First-principles data

Within r2SCAN+rVV10, KBaPS4 in Pnma is found to have a volume of 27.4 Å³ per atom. Experimentally, it has a volume of 28.05 Å³/atom (diffraction).